According to r2SCAN meta-GGA, Ag3In2SbSe6 [P-3m1] has an Ag 4d contribution to N(E_F) in states per eV per Ag atom of 0.044, an In 5s contribution to N(E_F) in states per eV per In atom of 0.080, an In 5p contribution to N(E_F) in states per eV per In atom of 0.012, a Sb 5s contribution to N(E_F) in states per eV per Sb atom of 0.17, a Sb 5p contribution to N(E_F) in states per eV per Sb atom of 0.039 and a Se 4p contribution to N(E_F) in states per eV per Se atom of 0.15.
At the r2SCAN+rVV10, harmonic level, MgSnS2 [Pnma] shows a lowest zone-center optical phonon frequency from r2SCAN (imaginary modes shown as negative) of 29 cm^-1, a highest Γ-point phonon frequency without LO-TO splitting (r2SCAN) of 417 cm^-1, a lowest r2SCAN phonon frequency at zone-boundary points q = G/2 (negative if imaginary) of 21 cm^-1, a max. imag. phonon freq. (r2SCAN, listed as negative, 0 if none) of 0 cm^-1, a maximum phonon energy ħω_max (r²SCAN) of 417 cm^-1 and an average phonon frequency (r2SCAN) of 196 cm^-1.
According to r2SCAN meta-GGA, the (001) surface of SrIrIn2 [Cmcm] (In termination above SrIr) has an E_surf of 0.93 J/m^2.
At the r2SCAN meta-GGA level, ErCdGa [P-62m] shows a V_zz(Cd) of -3.15 ×10²¹ V/m² and a Cd-site field-gradient asymmetry parameter of 0.76.
At the r2SCAN+rVV10 with HSE06 band edges level, a N dopant on a Te site (N_Te) in antifluorite K2Te shows a (2+/0) thermodynamic transition level above the valence band edge of 0.81 eV, a (2+/0) thermodynamic transition level below the conduction band edge of 2.19 eV, a (0/-) thermodynamic transition level above the valence band edge of 2.81 eV and a (0/-) thermodynamic transition level below the conduction band edge of 0.18 eV.
At the HSE06 hybrid DFT level, the (1-20) surface of Li6Nb2O7 [P-1] (ending in Li over Li4Nb2O7, from the bulk band edges) shows a surface IP of 3.01 eV.
According to r2SCAN+rVV10, monoclinic Al2O3(100) covered by TaAs(103) (remark: this method failed a lab check: work of separation) has a work of separation W_sep of 0.357 J/m^2.
According to HSE06 hybrid DFT, Pd8Sn2Bi [C2/m] (uniaxial strain ε = -0.8% along [100]) has an atomic volume of 16.9 Å3/atom.
At the r2SCAN+rVV10 level, AgHgI2 [P-1] shows a mean Bader atomic volume of silver of 21.8 Å3, a mean Bader atomic volume of mercury of 28.5 Å3 and a mean Bader atomic volume of iodine of 42.4 Å3.
At the r2SCAN meta-GGA level, Li4GeO4 [Cmcm] shows a shear modulus of 53.8 GPa, a Young's modulus of 135 GPa, a Poisson's ratio of 0.25, a ρ of 3.19 g/cm3, a bulk modulus B of 90.6 GPa and a universal anisotropy of 0.05.
According to r2SCAN+U shifted to the HSE06 gap, ThU4O10 [C2] has a theoretical onset–gap separation (E_onset − E_gap) of 0.17 eV, a threshold energy for direct absorption of 10 per micrometer of 2.93 eV, an α_direct at λ = 589 nm of 0.00 per μm and a limiting efficiency of a 0.5-micrometre-thick solar cell based on the direct absorption spectrum of 8.0 %.
According to r2SCAN meta-GGA, V5In [Cmmm] has an elastic stiffness C44 of 83.1 GPa, an elastic stiffness C55 of 106 GPa and an elastic stiffness C66 of 57.3 GPa.
At the DFT (PBEsol) level, RbAlIn2I6 [R3] shows a C44 of 5.70 GPa.
According to SG4, an As dopant on a Si site (As_Si) (site 1 of 2) in SrCaAuSi3 [Fmmm] (substitution level 1/12) (remark: doubtful: it includes the strain energy of another functional's geometry) has a ΔE_sub of -0.03 eV.
According to PET-OMAD-S (machine-learned potential), CaAl2Te4 [I422] has a C44 of 20.31 GPa and a Poisson's ratio (Hill) of 0.269.
According to MN12-SX, double perovskite Ba2MgMoO6 has a theoretical band-gap energy of 3.63 eV. In the lab, Ba2MgMoO6 (Fm-3m) shows a band gap of 2.7 eV (powder, diffuse reflectance).
At the r2SCAN meta-GGA level, SrAgZnGa2 [I-4m2] shows an absolute value of eQV_zz/h at the gallium nucleus of 7.05 MHz and a highest nuclear quadrupole resonance frequency of gallium of 3.79 MHz.
At the HSE06 hybrid DFT level, the Bi-O pair (Bi_Ge–O_i) in diamond-cubic Ge (remark: the host may rearrange around Bi_Ge–O_i(-1); shallow levels aren't counted) shows a lowest charge at which the defect is stable of -1 e.
According to r2SCAN meta-GGA, Ca2(SO3)(SO4) [P-1] has a ΔE_f of -2.30 eV/atom.
According to r2SCAN meta-GGA, Mn2CoB2 [Cmmm] has a shear modulus of 162 GPa and a Young's modulus of 391 GPa.
According to r2SCAN meta-GGA, Ca2ZnAs2 [Ibam] has a B/G of 1.98, a longitudinal acoustic velocity of 4.75 km s⁻¹, a transverse sound velocity of 2.61 km s⁻¹, a mean sound speed of 2.91 km s⁻¹, a Debye temp. of 302 K and a glass limit of κ_lat of 0.67 W/(m K).
According to r2SCAN meta-GGA, Ir5Pt [Cmmm] has a D(E_F) of 1.03 per eV per atom.
At the r2SCAN meta-GGA level, Ca3BCNCl2 [Pnma] (at T = 600 K) shows a cubic-to-harmonic force ratio in percent at classical thermal displacements of 24, a percentage share of four-phonon interactions in the scattering of heat-conducting phonons of 20 and a percentage of κ_lat carried by phonon coherences of 27.
At the PET-OMAD-S (machine-learned potential) level, Sr4Ca4Mg3Ag [P1] (under 2 GPa pressure) (remark: doubtful: the cells may differ in a second way, such as a distortion that only some of them made, so their differences needn't come from the stated change) shows an atomic volume of 33.3 Å3/atom.
According to r2SCAN meta-GGA, LiZr3Ir4 [I4/mmm] has a Zr 4d contribution to N(E_F) in states per eV per Zr atom of 0.37 and an Ir 5d contribution to N(E_F) in states per eV per Ir atom of 0.25.
According to DFT (PBEsol), Ti5Cu3 [Im-3m] has a bulk elastic modulus of 136 GPa.
At the r2SCAN+U level, SrMgCo(PO4)2 [P-1] (remark: without LO-TO splitting) shows a highest optical phonon frequency at Γ of 1150 cm^-1.
According to r2SCAN+rVV10, K2TaCl6 [Fm-3m] has an onset of opposite-spin states below the top of the valence band of 3.09 eV and an onset of opposite-spin states above the bottom of the conduction band of 0.41 eV.
At the r2SCAN+rVV10 level, Mg3GeTe4 [I-42m] shows a Mg–Te nearest-neighbor distance of 2.78 Å and a Ge–Te nearest-neighbor distance of 2.90 Å.
According to r2SCAN+rVV10 with HSE06 band edges, S on the Ge site (S_Ge) in GeSeS [P21/c] (remark: further charges may be stable) has a ZPL energy for electron capture by the +1 charge state of 1.86 eV, a reorganisation energy λ for electron capture by a centre of charge +1 of 0.92 eV, a PL band maximum ħω_max for radiative capture of a CBM electron in charge state +1 of 0.93 eV and a PL FWHM (300 K, electron capture, initial charge +1) of 0.52 eV.
At the r2SCAN meta-GGA level, YPd3Cu8 [P3m1] shows an ε′(633 nm) of -9.0 and an imaginary part of the relative permittivity at 633 nm of 22.
At the vdW-DF level, thortveitite-type In2Ge2O7 [C2/m] (+0.5% biaxial strain in the (001) plane) shows an atomic volume of 14.2 Å3/atom. Experiment gives unstrained In2Ge2O7 (C2/m) a volume of 12.73 Å³/atom (300 K, diffraction).